Formula; Space group; Case; Functional; Remark; net magnetic moment μ [Bohr magnetons per atom]; experiment
K2CuVSe2S2; No. 2; -; r2SCAN; -; 0.00; -
Ge2NbO6; No. 12; -; r2SCAN; -; 0.00; -
Zr2Cr3Si; No. 63; -; r2SCAN; -; 0.42; -
NiAuCu2; R3m; -; HSE06; -; 0.25; -
LiB3O2N2; P-4m2; -; r2SCAN; -; 0.00; -
IrCo2Pt (11-20); No. 166; 4.0 Å film; r2SCAN; -; 1.31; -
Co3PtNi2; No. 141; +2.4% biaxial strain in the (001) plane, other dimensions held; r2SCAN; -; 1.27; -
FeCo4Pt; P6/mmm; (10-10) surface, 3.5 Å film; PBEsol; -; 1.81; -
FeCo2Sn; No. 123; +1.6% biaxial strain in the (001) plane, other dimensions held; r2SCAN; -; 1.48; FeCo2Sn (Fm-3m): saturation moment per atom 1.295 μB (film, 5 K, magnetometry)
Co4RhPt3; C2/m; -; r2SCAN; -; 1.21; -
Ni2CoAl3; No. 156; -; HSE06; -; 0.37; -
CaMn2O3; No. 65; on the lattice of CaCu2O3; r2SCAN+rVV10; -; 1.21; -
HgMnGeS3; No. 63; -; r2SCAN; -; 0.00; -
HoCo2Ge2; I4/mmm; -; PBEsol; 4f moments left out; 0.00; saturation moment per atom 1.78 μB (in a saturating field, along c, 1.85 K, SQUID magnetization isotherm up to 70 kOe)
TiTaO4; No. 119; +1.6% biaxial strain in the (001) plane, other dimensions held; PBEsol; -; 0.12; -
Sc4MgCo; F-43m; -; r2SCAN; -; 0.16; -